DFT results

When Rb₂GeSe₃ (space group No. 12) is calculated with HSE06, the calculated band gap is 2.45 eV.

When Si (space group P42/ncm) is calculated with r2SCAN, the calculated band gap is 0.99 eV. In the lab, Si (cubic, Fd-3m) shows a band gap of 1.11 eV.

We ran HSE06 on Al₆N₄AsP (space group No. 8) and found that its calculated band gap is 3.09 eV.

We ran r2SCAN on AlV4S8 (space group F-43m) and found that its calculated band gap is 0.00 eV.

We ran HSE06 on LaRhTe (space group No. 216) and found that its calculated band gap is 1.25 eV.

We ran HSE06 on C₂H₈N₂ (space group No. 14) and found that its calculated band gap is 6.01 eV.

When Ca₅Cu₂N₄ (space group No. 130) is calculated with HSE06, the calculated band gap is 1.20 eV.

We ran r2SCAN+rVV10 on Bi₃Po₄ (space group No. 166) and found that its calculated band gap is 0.00 eV.

We ran M08-SO on POF (space group No. 4) and found that its calculated band gap is 8.01 eV.

We ran DD-r2SCANH with spin-orbit coupling on ordered Hf₀.₂₅Ti₀.₇₅O₂ (space group No. 3) and found that its calculated band gap is 4.70 eV.

We ran HISS on a (001) slab of Y₃Sc₂ (space group No. 15) (8.3 Å thin film) and found that its calculated band gap is 0.00 eV.

When CaSn₂Te₃ (space group No. 164) is calculated with DSH, the calculated band gap is 0.87 eV.

When SrBiGaTiO₆ (space group No. 6) is calculated with HSE06, the calculated band gap is 4.10 eV.

When Y2ZrRh3 (space group P-3m1) is calculated with HSE06, the calculated band gap is 0.00 eV.

We ran HSE06 on NaCa₂AsO (space group No. 123) and found that its calculated band gap is 1.67 eV.

We ran HSE06 on CsErS₂ (space group No. 166) (-2.4% biaxial strain parallel to (0001)) (remark: doubtful: the run may have ended in a false, metastable or unconverged electronic or spin state) and found that its calculated band gap is 0.86 eV.

When Mn₆O₅F₇ (space group No. 1) is calculated with HSE06, the calculated band gap is 2.01 eV.

When a sheet of HfTaSe2Te2 (space group P2/m) (3 layers) is calculated with rMGGAC, the calculated band gap is 0.00 eV.

When BaLa₂Mn₂O₇ (space group No. 139) is calculated with HSE06, the calculated band gap is 0.00 eV.

When Cs₄TlPu₃O₁₂ (space group No. 139) is calculated with r2SCAN+U, the calculated band gap is 1.35 eV.

We ran rVV10 on C₈H₅ClN₄ (space group No. 2) (-0.5% biaxial strain parallel to (001)) and found that its calculated band gap is 2.45 eV.

When Ba4Cu2O7 (space group P21/c) is calculated with r2SCAN, the calculated band gap is 1.05 eV.

When ordered Cd₀.₂₅Zn₀.₇₅O (space group No. 115) is calculated with HSE06, the calculated band gap is 1.81 eV. As measured, Cd0.25Zn0.75O (alloy, P63mc) has a band gap of 2.46 eV (film, near-band-edge luminescence).

We ran HSE06 on Ti₂GaGe₃ (space group No. 38) (+0.8% biaxial strain parallel to (001)) and found that its calculated band gap is 0.00 eV.